DFT results

Task: estimate the r²SCAN+U result for orthorhombic Fr2RbMnO4 [Imm2, no. 44].
Answer: maximum spin moment within an atomic sphere 1.56 Bohr magnetons

Q: What does r²SCAN give for monoclinic Zr2CoGa2 [C2/m, no. 12]?
A: The maximum spin moment within an atomic sphere is 1.03 Bohr magnetons.

Measurements on MnGeO3 (R-3) find an ordered moment of 4.6 μB (for Mn, 4.2 K, time-of-flight neutron powder diffraction).
Q: What does r²SCAN+U give for ilmenite-type manganese metagermanate [R-3, no. 148]?
A: The maximum spin moment within an atomic sphere is 4.16 Bohr magnetons.

Task: estimate the r²SCAN result for tetragonal MoCrPd6 [P4/mmm, no. 123].
Answer: maximum spin moment within an atomic sphere 3.57 Bohr magnetons

Q: What does r²SCAN give for Rh2O2F3 [C2/c]?
A: The maximum spin moment within an atomic sphere is 0.25 Bohr magnetons.

Task: estimate the r²SCAN+rVV10 result for tetragonal Rb2NbCl5F [I4mm, no. 107].
Answer: maximum spin moment within an atomic sphere 0.41 Bohr magnetons

Q: What does r²SCAN+rVV10 give for tetragonal K2ReCl5F [I4mm, no. 107]?
A: The maximum spin moment within an atomic sphere is 1.34 Bohr magnetons.

Task: estimate the r²SCAN result for orthorhombic V12CuGa3 [Pmmm, no. 47].
Answer: maximum spin moment within an atomic sphere 1.05 Bohr magnetons, mean spin-splitting energy over the uppermost 1 eV of the occupied bands 0.028 eV, avg. spin splitting (CBM to CBM + 1 eV) 0.033 eV and maximum current spin polarization 10 %

As measured, AgCrSe2 (R3m) has an ordered moment of 2.7 μB (for Cr, neutron diffraction).
Task: estimate the r²SCAN result for rhombohedral silver chromium diselenide [R-3m, no. 166].
Answer: maximum spin moment within an atomic sphere 3.01 Bohr magnetons

Q: What does r²SCAN+rVV10 give for monoclinic CdIrBr6 [C2/m, no. 12]?
A: The maximum spin moment within an atomic sphere is 0.49 Bohr magnetons.

Task: estimate the r²SCAN+rVV10 result for monoclinic TlBeCrTe3 [P2_1/m, no. 11].
Answer: maximum spin moment within an atomic sphere 3.18 Bohr magnetons

In the lab, BaCr2As2 (I4/mmm) shows an ordered moment of 1.88 μB (ThCr2Si2 type tetragonal, for Cr, 2 K, powder neutron diffraction).
Task: estimate the r²SCAN result for tetragonal BaCr2As2 [I4/mmm, no. 139].
Answer: maximum spin moment within an atomic sphere 3.17 Bohr magnetons

Q: What does r²SCAN+U give for monoclinic BaV2F8 [C2/m, no. 12]?
A: The maximum spin moment within an atomic sphere is 1.50 Bohr magnetons.

Q: What does r²SCAN give for tetragonal LaCr4C4 [I4/m, no. 87]?
A: The maximum spin moment within an atomic sphere is 1.43 Bohr magnetons and the energy of the lowest competing magnetic order relative to the lowest altermagnetic order is -78 meV per magnetic atom.

Task: estimate the r²SCAN+rVV10 result for trigonal Cs2LiRuBr6 [P-3m1, no. 164].
Answer: maximum spin moment within an atomic sphere 0.78 Bohr magnetons

Task: estimate the r²SCAN result for ZrCo2Sn2 [Pmmn].
Answer: maximum spin moment within an atomic sphere 1.19 Bohr magnetons

Task: estimate the r²SCAN result for orthorhombic La3CmO4Cl4 [Pmm2, no. 25].
Answer: maximum spin moment within an atomic sphere 6.37 Bohr magnetons

Task: estimate the r²SCAN+U result for monoclinic Fe3Sb(PO4)4 [Pm, no. 6].
Answer: maximum spin moment within an atomic sphere 3.98 Bohr magnetons

Q: What does r²SCAN+U give for trigonal BiMnSbO6 [P-31c, no. 163]?
A: The maximum spin moment within an atomic sphere is 2.63 Bohr magnetons.

Q: What does r²SCAN+U+rVV10 give for monoclinic Tl2CoCl2F2 [C2/m, no. 12]?
A: The maximum spin moment within an atomic sphere is 2.55 Bohr magnetons.